According to SOGGA, In2GaAl3P6 (P3m1) has an orientationally averaged effective hole mass (harmonic average) of 0.321 m0.

At the DFT (r2SCAN) level, Ba2AcSbO6 (C2/m) shows a first-neighbor distance r(Sb–O) of 2.00 angstrom, a first-neighbor distance r(Ac–O) of 2.44 angstrom and a first-neighbor distance r(Ba–O) of 2.73 angstrom.

At the DFT (r2SCAN) level, a (113)-oriented NiCu5Ge2 surface (P4/mmm) (NM calculation) shows a γ_surf of 1.23 J/m².

At the DFT (PBEsol) level, Ga7AlN8 (P3m1) shows a lowest zone-centre optic mode frequency (negative when imaginary) of 60.22 1/cm, an average lattice thermal conductivity at 300 K of 146.5 W/m·K, a lattice thermal conductivity perpendicular to the c axis at 300 K of 170.5 W/m·K, a c-axis κ_lat at 300 K of 98.50 W/m·K and an isotropic average of the lattice thermal conductivity tensor at 300 K in the absence of isotopic disorder of 168.4 W/m·K.

According to hybrid DFT (HSE06), Cd3Y2O6 (R3m) (with the lattice vectors of Mg3Y2O6) has a theoretical minimum vertical band gap of 2.247 eV.

At the DFT (r2SCAN) level, Al substituting for Ge (next to 4 Sn) in SnGe2 (I-4m2) (1 in 20) shows a substitution energy of 0.47 eV.

At the DFT (r2SCAN) level, YbNbO4 (C2/c) (600 K) shows a cubic-to-harmonic force ratio in percent at classical thermal displacements of 20, a % of heat-carrying phonon scattering from 4ph processes of 12 and a percent of lattice heat conduction due to interband phonon tunneling of 20.

According to r2SCAN+U, MnTe6O13 (R-3) has a magnitude of ms(Mn) with SOC of 4.22 Bohr magnetons.

According to DFT (r2SCAN), Tl3V5O14 (P31m) has a net magnetization of 0.00 μB/atom.

At the r2SCAN+rVV10 level, Rb2SrHgCl6 (P21/c) shows a ΔEf of -2.04 eV/atom.

According to DFT (r2SCAN), Ti4CoSb2 (I4/mcm) has a shear modulus of 64.2 GPa, a modulus of elasticity of 157 GPa, a negative ratio of transverse to axial strain of 0.22, a ρ of 6.36 g cm⁻³, a modulus of hydrostatic compression of 94.4 GPa and a universal anisotropy index A^U of 0.06.

According to DFT (r2SCAN), CsNi2As2 (C2/m) has an average surface energy γ_avg of the Wulff particle of 0.45 J/m², a percentage of total facet area from the dominant form in the equilibrium morphology of 28 %, a flatness of the crystal's equilibrium form of 1.51, an elongation of the Wulff shape of 1.18, a sphericity (Wulff construction) of 0.87 and a ΔEf (5 nm particle) of -0.385 eV/atom.

At the hybrid DFT (HSE06) level, Fe2NiPt (I4/mmm) shows a theoretical energy band gap of 0.00 eV.

According to r2SCAN+rVV10 with HSE06 band edges, a fluorine substitutional on tellurium in MgHg2CdTe4 (I-42m) (under the most favorable growth conditions for the defect) has a formation energy ΔEf with the Fermi level at the center of the bandgap of 1.80 eV.

At the DFT (r2SCAN) level, MnCu4In (P63mc) shows a Mn atomic magnetic moment μ(Mn) of 4.20 Bohr magnetons and an In atomic magnetic moment μ(In) of -0.04 Bohr magnetons. When it is measured, the ordered moment is 4.5 μB (for Mn, at 22 K, by neutron diffraction).

According to hybrid DFT (HSE06), FeMn4 (I4/m) (remark: not the ground state; doubtful; without LO-TO splitting) has a highest optical phonon frequency at Γ of 279 1/cm.

At the DFT (r2SCAN) level, LaYRu2Si2 (P4mm) shows a ΔEf of -0.85 eV/atom.

According to DFT (r2SCAN), the (100) surface of Ti2ZnAl3 (Cmmm) (7.7 Å film) has a γ_surf of 1.95 J/m².

According to r2SCAN+rVV10, Y5Te3 (P63/mcm) has a ΔEf of -1.11 eV/atom.

According to HSE06 + spin-orbit coupling, Ge8Te7Se (R3m) has an undoped conductivity σ divided by scattering time τ at 300 K of 0.00011 ×10¹⁸ per Ω m s, an undoped conductivity σ divided by scattering time τ at 600 K of 0.045 ×10¹⁸ per Ω m s and an undoped conductivity σ divided by scattering time τ at 900 K of 0.47 ×10¹⁸ per Ω m s.

At the DFT (PBEsol) level, Cs2SnHgBr6 (R-3) shows an average volume per atom of 35.7 Å³ per atom.

According to r2SCAN+rVV10, RbHgGeSe3 (C2/m) has a n(Rb 4p) per atom summed over filled states of 6.0, a rubidium 4p band centre (filled states only, valence band top at zero) of -10.70 eV, a n(Hg 5d) per atom summed over filled states of 9.9, a mercury 5d band centre (filled states only, valence band top at zero) of -7.19 eV, a n(Ge 4s) per atom summed over filled states of 1.3 and a germanium 4s band centre (filled states only, valence band top at zero) of -9.28 eV.

At the r2SCAN+rVV10 level, a random alloy of W0.65V0.35S2 (R3m) shows a mean magnitude of ms(V) inside atomic spheres of 0.56 Bohr magnetons.

At the DFT (r2SCAN) level, Nb12RhAu3 (Pmmm) shows a n(Nb 4d) per atom summed over filled states of 4.3, a Nb 4d-band center vs. EF (occupied states) of -2.11 eV, a n(Rh 4d) per atom summed over filled states of 8.1, a Rh 4d-band center vs. EF (occupied states) of -3.27 eV, a n(Au 5d) per atom summed over filled states of 9.4 and an Au 5d-band center vs. EF (occupied states) of -5.75 eV.

According to DFT (r2SCAN), TmCu2Ge2 (I4/mmm) has a ΔEf of -0.52 eV/atom.

According to RS-DDH, Cu2InGaO4 (R-3m) (superlattice with 1/1 periodicity) has a theoretical energy band gap of 2.16 eV.

According to DD-RSH-CAM, a vacancy on the tellurium sublattice in Cd2ZnTe2Se (Cmc21) has an ε(2+/0) − Ev of 1.07 eV and an Ec − ε(2+/0) of 1.14 eV.

At the DFT (r2SCAN) level, Sr3Cu4Si2 (C2/m) shows a n(Cu 3d) per atom summed over filled states of 9.8, a Cu 3d-band center vs. EF (occupied states) of -3.46 eV, a n(Si 3p) per atom summed over filled states of 3.9 and a Si 3p-band center vs. EF (occupied states) of -2.90 eV.

According to r2SCAN+rVV10 shifted to the HSE06 gap, Cs2CuBr4 (Pnma) has a n∞ of 1.82, an ε_inf of 3.32, an index of refraction n for 589 nm light of 1.82, a double refraction at long wavelengths of 0.098, a Δn at 589 nm of 0.227 and a direct absorption onset at α = 1 μm⁻¹ of 1.97 eV.

According to r2SCAN+U, CoFeSb4O12 (Cmmm) has an average QTAIM charge of Co of 1.47 e, an average QTAIM charge of Fe of 1.54 e, an average QTAIM charge of Sb of 3.10 e and an average QTAIM charge of O of -1.28 e.

According to r2SCAN+rVV10, RbNaReBr6 (P-31c) has a convex hull distance ΔE_hull of 70 meV per atom, an energy of cohesion of 3.15 eV/atom, a ρ of 4.11 g cm⁻³ and a formation energy with SOC of -1.050 eV/atom.

According to r2SCAN+rVV10, Tl2CdBr4 (Pbam) has a n(Tl 6s) per atom summed over filled states of 1.9, a thallium 6s band centre (filled states only, valence band top at zero) of -3.51 eV, a n(Tl 6p) per atom summed over filled states of 0.8, a n(Cd 4d) per atom summed over filled states of 10, a cadmium 4d band centre (filled states only, valence band top at zero) of -7.45 eV and a n(Br 4p) per atom summed over filled states of 5.5.